Simulation summary

tetragonal CHN [I4mm], at 4 GPa by r2SCAN+D3(BJ) -> mean atomic volume 9.8 Å3/atom
GaMn [Pm-3m] by MS-PBEl -> mean atomic volume 14.1 Å3/atom
full-Heusler SnHfPd$_{2}$ by r2SCAN -> mean atomic volume 17.6 Å3/atom
NaAlSe2 [C2/c] by PET-OMat-S+D3(BJ) (machine-learned potential) (remark: doubtful: it relaxed to a cell whose proportions differ from the given one's by over 8%) -> mean atomic volume 23.1 Å3/atom
MgGeF6 [R-3] by r2SCAN -> mean atomic volume 11.9 Å3/atom
Pt$_{2}$Ru [P-3m1] by r2SCAN-L -> mean atomic volume 15.1 Å3/atom
C14 Fe$_{2}$Hf [P6$_{3}$/mmc] by r2SCAN -> mean atomic volume 14.5 Å3/atom
Ga$_{2}$MgSiO$_{6}$ [P-1] by r2SCAN -> mean atomic volume 10.2 Å3/atom
RuNi$_{4}$La [P-62m] by r2SCAN -> mean atomic volume 14.7 Å3/atom
Cs5KAsI3 [P21/m] by r2SCAN -> mean atomic volume 57.4 Å3/atom
Na2Cr2VSe6 [C2/m] by r2SCAN -> mean atomic volume 22.1 Å3/atom
Cu$_{3}$Li [Pm-3m] by PET-OMat-S (machine-learned potential) -> mean atomic volume 11.9 Å3/atom
GeO2 [Pa-3] by MACE-MPA-0 (machine-learned potential) -> mean atomic volume 9.0 Å3/atom; vs experiment: GeO2 (P42/mnm): volume = 9.26 Å³/atom (diffraction)
Ga$_{2}$S$_{3}$ [Cmc2$_{1}$] by r2SCAN+rVV10 -> mean atomic volume 21.6 Å3/atom; vs experiment: Ga2S3 (Cc): volume = 21.34 Å³/atom (294 K, diffraction)
cubic GaN, under uniaxial strain of -0.8% in the [110] direction by LDA -> mean atomic volume 11.5 Å3/atom; vs experiment: unstrained GaN (P63mc): volume = 11.52 Å³/atom (diffraction)
VCu$_{2}$RbS$_{4}$ [Ama2] by HISS -> mean atomic volume 23.5 Å3/atom; vs experiment: volume = 22.71 Å³/atom (293 K, diffraction)
Ni$_{3}$Ir$_{3}$Hf$_{2}$ [Pmmm], (010) biaxial strain, ε = +1.5% by MACE-MPA-0 (machine-learned potential) -> mean atomic volume 14.7 Å3/atom
NiY [P6$_{3}$/mmc] by r2SCAN+rVV10 -> mean atomic volume 20.4 Å3/atom; vs experiment: NiY (Pnma): volume = 20.34 Å³/atom (diffraction)
Zn$_{2}$Cd$_{3}$MgSe$_{6}$ [P1] by r2SCAN+rVV10 -> mean atomic volume 25.9 Å3/atom
Tl2ThBr6 [P21/c] by r2SCAN+rVV10 -> mean atomic volume 35.4 Å3/atom
RuFeYP$_{2}$ [I-4m2] by r2SCAN -> mean atomic volume 14.7 Å3/atom
MgReF6 [R-3] by r2SCAN -> mean atomic volume 13.1 Å3/atom
Cu$_{4}$Rh$_{2}$La [I4/mmm] by MACE-MPA-0 (machine-learned potential) -> mean atomic volume 15.7 Å3/atom
ZrNiO$_{3}$ [R-3] by r2SCAN -> mean atomic volume 11.4 Å3/atom
Ti2Nb3Ge3 [Cmcm] by r2SCAN -> mean atomic volume 16.3 Å3/atom
Cu$_{2}$SrLi$_{2}$As$_{2}$ [R-3m] by r2SCAN -> mean atomic volume 17.8 Å3/atom
Zn$_{8}$ZrSc$_{2}$ [Immm] by r2SCAN -> mean atomic volume 16.3 Å3/atom
Ba2Si3O8 [C2/m] by MACE-MPA-0 (machine-learned potential) -> mean atomic volume 14.2 Å3/atom; vs experiment: Ba2Si3O8 (P21): volume = 15.67 Å³/atom (diffraction)
AcSAt [R-3m] by r2SCAN+rVV10 -> mean atomic volume 39.4 Å3/atom
C$_{3}$H$_{5}$F$_{5}$O$_{2}$S [P2$_{1}$/c] by r2SCAN+rVV10 -> mean atomic volume 9.4 Å3/atom; vs experiment: volume = 10.64 Å³/atom (290 K, diffraction)
Hf6WBi2 [P-62m] by r2SCAN -> mean atomic volume 22.4 Å3/atom
In$_{3}$Au$_{2}$PtY$_{3}$ [P-62m] by r2SCAN -> mean atomic volume 22.4 Å3/atom